First-principles data

CdAt3 (C2) | DFT (r2SCAN) | lattice constant a 13.24 Å | lattice constant b 7.097 Å | lattice constant c 9.464 Å
TiAl2 (I41/amd), Mn substituting for Al (next to 6 Al and 6 Ti), 6.25% Mn | DFT-PBEsol | lattice constant a 3.914 Å | lattice constant c 24.09 Å | mean distance from the doped site to its 12 nearest neighbours 2.759 Å | change in volume per atom -1.105 %
Cu2InAlS2Se2 (P1), at 4.5 GPa | hybrid DFT (HSE06) | lattice constant a 5.478 Å | lattice constant b 5.481 Å | lattice constant c 6.675 Å | density 4.980 g/cm³ | mean distance to the nearest neighbour 2.306 Å | shortest distance from Al to its first shell of neighbours 2.240 Å
double perovskite Ca2MgWO6 | DFT (r2SCAN) | lattice constant a 5.414 Å | lattice constant b 5.562 Å | lattice constant c 9.412 Å | density 5.495 g/cm³ | mean distance to the nearest neighbour 2.022 Å | β of the conventional cell 125.0 °; vs observed: a = 5.426, b = 5.551 Å (Rietveld refinement of powder XRD, on the paper's own axes)
La3Y3PSb5 (P1) | DFT (r2SCAN) | lattice constant a 7.717 Å | density 5.851 g/cm³ | mean distance to the nearest neighbour 3.055 Å | shortest distance from P to its first shell of neighbours 2.948 Å | longest distance from P to its first shell of neighbours 3.089 Å
MgHg6Te7 (R3m) | DFT (r2SCAN) | lattice constant a 4.644 Å | lattice constant c 79.30 Å | density 7.134 g/cm³ | mean distance to the nearest neighbour 2.836 Å
BaCa3Ge8 (R32), -1.5% uniaxial deformation along [0001] | DFT (r2SCAN) | lattice constant a 9.576 Å | lattice constant c 11.11 Å | density 4.736 g/cm³ | mean distance to the nearest neighbour 2.705 Å | shortest distance from Ge to its first shell of neighbours 2.470 Å | longest distance from Ge to its first shell of neighbours 2.508 Å
Ti3Te4 (C2/m), at 4.5 gigapascals | DFT (r2SCAN) | lattice constant a 14.15 Å | lattice constant b 3.749 Å | lattice constant c 6.937 Å | density 6.795 g/cm³ | mean distance to the nearest neighbour 2.723 Å | shortest distance from Ti to its first shell of neighbours 2.692 Å
NbCo3NiAg (R3m), at 4 gigapascals | DFT (r2SCAN) | lattice constant a 4.672 Å | lattice constant c 11.90 Å | density 9.661 g/cm³ | mean distance to the nearest neighbour 2.470 Å | shortest distance from Ni to its first shell of neighbours 2.391 Å | longest distance from Ni to its first shell of neighbours 2.407 Å
Hf2IrSi2 (P4/mbm) | DFT (r2SCAN) | lattice constant a 6.224 Å | lattice constant c 4.159 Å | density 12.48 g/cm³ | mean distance to the nearest neighbour 2.515 Å | mean distance from Ir to its 4 nearest neighbours 2.423 Å
Sn4SiGe3 (Pmm2) | DFT (r2SCAN) | lattice constant a 4.291 Å | lattice constant b 4.300 Å | lattice constant c 12.28 Å | density 5.284 g/cm³ | mean distance to the nearest neighbour 2.608 Å | shortest distance from Sn to its first shell of neighbours 2.645 Å
SiO2 (P6322), Re substituting for Si, 1 in 12 | DFT (r2SCAN) | lattice constant a 5.040 Å | lattice constant c 8.726 Å | change in volume per atom 2.019 %